Measurements on Sn (I41/amd) find a Sommerfeld coefficient of 1.78 mJ/(mol K²) (from the heat capacity).
Task: estimate the PBEsol with spin-orbit coupling, with the coupling to phonons result for beta-tin (I41/amd, tetragonal) (mu star: 0.09).
Answer: Sommerfeld coefficient γ with spin-orbit coupling 1.93 mJ/(mol K²)

Q: What does PBEsol give for ScIn3N4 (Pm-3m, cubic)?
A: The mean linear thermal expansivity at room temperature is 10.58 10⁻⁶/K, the average Grüneisen parameter at room temperature is 2.094, the constant-pressure heat capacity at room temperature is 170.08 J/(mol K) and the S(298.15 K) is 181.68 J/(mol K).

Q: What does PBEsol, quasi-harmonic to first order, at constant pressure, with the electrons' part, if any give for Er2NiSn6 (Cmmm, orthorhombic)?
A: The molar heat capacity Cp at room temperature using the PBEsol functional is 225.9 J/(mol K).

When HgTe (F-43m) is measured, the linear thermal expansion coefficient is 4 10⁻⁶/K (zincblende, 300 K), the Grüneisen parameter is -1.2 (limit T to 0 K, from thermal data), the heat capacity is 53.8 J/(mol K) (300 K) and the standard entropy is 27 cal/(mol K) (298 K).
Q: What does PBEsol give for zinc-blende mercury telluride (HgTe)?
A: The mean linear thermal expansivity at room temperature is 5.622 10⁻⁶/K, the average Grüneisen parameter at room temperature is 0.605, the constant-pressure heat capacity at room temperature is 49.14 J/(mol K) and the S(298.15 K) is 106.20 J/(mol K).